When monoclinic LuO₆SbSr₂ (C2/m) is calculated with MACE-MPA-0 (machine-learned potential), the heat of formation is -2.89 eV/atom.

Experimentally, BiCu3S3 (P212121) has a formation enthalpy of -210 kJ/mol (at 298 K, by electromotive force measurements). We ran HSE06 hybrid DFT on wittichenite (BiCu₃S₃) and found that its heat of formation is -0.33 eV/atom.

We ran r2SCAN+rVV10 on orthorhombic Sb₂V₃ (Pna2₁) and found that its heat of formation is -0.24 eV/atom.

When a random alloy of Ni₃Si₀.₂₅Ge₀.₇₅ (Pm3̄m) is calculated with r2SCAN meta-GGA, the heat of formation is -0.29 eV/atom.

We ran r2SCAN meta-GGA on monoclinic AgGaO₈Se₂ (C2/m) and found that its heat of formation is -0.92 eV/atom.

When tetragonal InO₄W (I4₁/a) is calculated with DFT (PBEsol), the heat of formation is -1.89 eV/atom.

We ran HSE06 hybrid DFT on trigonal In₃NiPd₂ (P3̄m1) and found that its heat of formation is -0.53 eV/atom.

When Zr6FeCo5 (Cmmm) is calculated with HSE06 hybrid DFT (remark: doubtful: it includes the strain energy of another functional's geometry), the heat of formation is -0.42 eV/atom.

We ran r2SCAN+rVV10 on a random alloy of (Sb₀.₇₅Rh₀.₂₅)₂Te₃ (R3̄m) and found that its heat of formation is -0.17 eV/atom.

We ran r2SCAN+rVV10 on monoclinic Br₃FRu (P2/c) and found that its heat of formation is -0.66 eV/atom.

When beta-As₂BaZn₂ is calculated with r2SCAN meta-GGA, the heat of formation is -0.81 eV/atom.

When Mg2Hg3Te5 (I-4m2) is calculated with r2SCAN+rVV10, the heat of formation is -0.49 eV/atom.

We ran DFT-LDA on tetragonal Hf₁₈Si₁₉ (P4̄m2) and found that its heat of formation is -0.84 eV/atom.

When tetragonal AgFe₈ (I4/mmm) is calculated with DFT (PBEsol), the heat of formation is 0.18 eV/atom.

When monoclinic HMoO₂ (P2₁/m) is calculated with r2SCAN+U+rVV10, the heat of formation is -1.63 eV/atom.

We ran r2SCAN+rVV10 on tetragonal Mo₅NiP₂ (P4̄) and found that its heat of formation is -0.38 eV/atom.